Computed values

tetragonal MnBiO<sub>4</sub> [I4<sub>1</sub>/amd, tetragonal]; r²SCAN; average volume per atom 14.0 Å^3/atom
orthorhombic Ti<sub>4</sub>Zr<sub>2</sub>GeAs<sub>2</sub> [Amm2, orthorhombic], ε<sub>biax</sub> = +2% in the (001) plane; GGA-PBEsol; average volume per atom 17.6 Å^3/atom
trigonal Na<sub>2</sub>SO<sub>3</sub> [P-3, trigonal]; revPBE+D3; average volume per atom 13.1 Å^3/atom; vs lab value: volume = 13.10 Å³/atom (diffraction)
tetragonal Pt<sub>2</sub>ZrMgSb<sub>2</sub> [I-42d, tetragonal]; r²SCAN; average volume per atom 21.4 Å^3/atom
tetragonal SnSc<sub>2</sub>ZnN<sub>4</sub> [I-4, tetragonal]; r²SCAN; average volume per atom 14.0 Å^3/atom
DyCo2BC [I4mm]; GGA-PBEsol; average volume per atom 11.0 Å^3/atom
rhombohedral AlGa<sub>2</sub>La<sub>4</sub> [R-3m, rhombohedral]; SevenNet-0 (machine-learned potential); average volume per atom 30.5 Å^3/atom
trigonal Ga<sub>2</sub>SrGe<sub>2</sub> [P-3m1, trigonal]; WC; average volume per atom 23.1 Å^3/atom
monoclinic Y<sub>3</sub>NTe<sub>3</sub> [P2<sub>1</sub>/c, monoclinic]; r2SCAN+rVV10; average volume per atom 28.1 Å^3/atom
triclinic CuCaP<sub>2</sub>O<sub>7</sub> [P-1, triclinic]; r2SCAN+U; average volume per atom 11.7 Å^3/atom; vs lab value: CuCaP2O7 (P21/c): volume = 11.77 Å³/atom (diffraction)
delafossite GaCuO<sub>2</sub>, uniaxial strain ∥ [11-20]: +0.75%; HSE06; average volume per atom 11.1 Å^3/atom; vs lab value: unstrained GaCuO2 (R-3m): volume = 11.32 Å³/atom (diffraction)
monoclinic C<sub>4</sub>H<sub>6</sub>ClN<sub>3</sub>O<sub>4</sub> [P2<sub>1</sub>/c, monoclinic]; r2SCAN+rVV10; average volume per atom 9.6 Å^3/atom; vs lab value: volume = 10.40 Å³/atom (298 K, diffraction)